DFT results

NaLiBeF4 in P-3m1, no. 164 was studied in r2SCAN meta-GGA, where its calculated band gap Eg equals 8.1 eV.

Lu2IrGe2 in C2/m was studied in r2SCAN meta-GGA, where its calculated band gap Eg equals 0.0 eV.

KTaSiS5 in P-1 was studied in HSE06 hybrid DFT, where its calculated band gap Eg equals 1.6 eV.

CeOs3B2 in P6/mmm, no. 191 was studied in r2SCAN meta-GGA, where its calculated band gap Eg equals 0.0 eV.

Within MS2, L10 AuCu is found to have a calculated band gap Eg of 0.0 eV.

Within DFT (PBE), RbLuS2 in R-3m is found to have a calculated band gap Eg of 2.3 eV. Experiment gives RbLuS2 (R-3m) an optical gap of 4.0 eV (at room temperature, from photoluminescence excitation spectra, on an Eu-doped single crystal).

Th2Be2AlSi in Imm2, no. 44 was studied in r2SCAN meta-GGA, where its calculated band gap Eg equals 0.0 eV.

Within HSE06 hybrid DFT, Cs2KIrBr6 in Fm-3m, no. 225 is found to have a calculated band gap Eg of 3.0 eV.